[r2SCAN meta-GGA] BiCuSnS4 in Imma, at 300 K: a-axis lattice thermal conductivity of a single 100 nm grain = 1.1 W/m-K, lattice thermal conductivity along the b axis within a single 100 nm grain = 1.1 W/m-K, intragrain lattice thermal conductivity along c for a grain size of 100 nm = 1.1 W/m-K
[r2SCAN+U] VO2 in I4/m: modulus of rigidity = 51.0 GPa, Young's modulus (Y) = 137 GPa, Poisson coefficient = 0.35, volumetric mass density = 3.82 g/cc, bulk modulus −V(∂P/∂V) = 146 GPa, universal elastic anisotropy (A_U) = 3.7 [experiment: VO2 (P21/c): density = 4.65 g/cm³; VO2 (monoclinic M1, P21/c): bulk modulus = 194 GPa (single crystal, 300 K, single-crystal XRD equation of state)]
[evGW0@PBEsol] POFCl2 in P2_1/c, P = 2 GPa: calculated lowest direct band-gap energy E_dir = 9.131 eV
[r2SCAN meta-GGA] Y2Au2GeSi in P3m1: formation energy per atom = -0.91 eV/atom
[r2SCAN meta-GGA] ScHfAg2Sn2 in P3m1: mean imaginary dielectric constant ε₂ due to interband transitions at wavelengths of 800 to 2500 nm = 25
[r2SCAN+rVV10] Cs3ICl6 in Pbam: per-atom electron population of the occupied Cs(5p) states = 6.0, occupied Cs 5p band center relative to the valence band maximum = -6.46 eV, per-atom electron population of the occupied I(5p) states = 4.0, per-atom electron population of the occupied Cl(3p) states = 5.6, occupied Cl 3p band center relative to the valence band maximum = -1.50 eV
[HSE06 hybrid DFT] diamond cubic Si, defect pair of a substitutional Ag impurity and interstitial H (remark: at or just beyond a band edge in HSE06): (+2/+1) double donor level above the valence band = -0.07 eV, (+2/+1) double donor level below the conduction band = 1.21 eV, (−1/−2) double acceptor level above the valence band = 1.14 eV, (−1/−2) double acceptor level below the conduction band = 0.01 eV
[r2SCAN meta-GGA] Hf3Pd4P3 in Pnma: density of states at the Fermi level with spin-orbit coupling = 0.44 per eV per atom
[r2SCAN+U+rVV10] Ba2CoGe2O7 in P-421m: magnetic moment = 0.00 Bohr magnetons per atom [experiment: saturation moment per atom = 0.2583 μB (in a saturating field, along c, 0.5 K, pulsed-field magnetization)]
[r2SCAN+rVV10] Sn4O5F6 in C2/m: volume per atom = 12.5 Å3/atom
[r2SCAN meta-GGA] PdAuBi2 in P-3m1: reflectance (λ = 450 nm) = 62 %, reflectance (λ = 550 nm) = 67 %, reflectance (λ = 633 nm) = 71 %, reflectance (λ = 650 nm) = 72 %
[r2SCAN with HSE06 band edges] rhombohedral AgBiSe2 in R-3m, Se vacancy, in the growth that favours it most (remark: further charges may be stable): defect formation energy with E_F halfway between the VBM and CBM = 1.30 eV
[HSE12] InCu2Sn4 in R-3m, -1% biaxial strain in the (11-20) plane: DOS near E_F (about ±0.2 eV) = 0.314 states/eV per atom, E_strain = 1.140 meV per atom, half-trace of the in-plane stress tensor (compression negative) = -0.847 GPa
[WC] α-quartz GeO2 in P3_121: calculated E_g = 3.55 eV [experiment: band gap = 6.6 eV (hexagonal, quartz type)]
[r2SCAN meta-GGA] ZnS in P3m1, -2.4% (11-20) biaxial strain: electron band mass = 0.20 m0 [experiment: unstrained ZnS (phase not stated): electron mass = 0.28 m_e (300 K)]
[r2SCAN meta-GGA] Pd4InSn in Pmc2_1: magnetic moment = 0.00 Bohr magnetons per atom
[r2SCAN meta-GGA] InGaPSb in P3m1: DOS near E_F (about ±0.2 eV) = 0.111 states/eV per atom
[r2SCAN+rVV10] CaPbSn2S4 in P2/m: electron band mass = 0.15 m0
[r2SCAN meta-GGA] ScZrAs in P4/nmm: ⟨q_Bader⟩(Sc) = 1.46 e, ⟨q_Bader⟩(Zr) = 0.56 e, ⟨q_Bader⟩(As) = -2.01 e
[r2SCAN meta-GGA] MgAu2In2 in Pmmn: ⟨q_Bader⟩(Mg) = 1.61 e, ⟨q_Bader⟩(Au) = -1.32 e, ⟨q_Bader⟩(In) = 0.51 e
[r2SCAN+rVV10] CoPd2Se6 in C2/m: CIELAB lightness = 78, color coordinate a* = -1, CIELAB b* = -1, chroma C* = 2
[r2SCAN meta-GGA] CaPt2Al2 in I4/mmm: spectral extent of optical hyperbolicity = 0.00 eV, mean imaginary dielectric constant ε₂ due to interband transitions at wavelengths of 800 to 2500 nm = 35
[r2SCAN meta-GGA] wolframite-type ScTaO4 in P2/c, +2.4% axial strain in the [010] direction: electron band mass = 1.84 m0
[r2SCAN+rVV10] SiGeO4 in I4_1/a: calculated E_g = 4.14 eV